GGA-PBEsol gives rock-salt calcium telluride (space group Fm-3m) (-1% biaxial strain in the (111) plane) a computed E_gap of 1.23 eV. When unstrained CaTe (Fm-3m) is measured, the optical gap is 4.1 eV.
HSE predicts that Si3Cl4F4 (space group Cc) has a computed E_gap of 2.91 eV.
GGA-PBEsol predicts that nickel monoboride (space group Cmcm) has a cell parameter a of 2.894 Å, a lattice constant b of 7.302 Å, a unit-cell parameter c of 2.968 Å, a calculated density of 7.360 g/cm³, an average distance from each atom to its closest neighbor of 1.934 Å and a minimum first-shell coordination distance d_min of B of 1.787 Å. As measured, NiB (Cmcm) has a = 2.925, b = 7.396, c = 2.966 Å (diffraction, on the paper's own axes) and a density of 7.17 g/cm³ (orthorhombic, theoretical density from lattice).
r²SCAN gives Ga2Al4O9 (space group C2/c) a computed E_gap of 5.33 eV.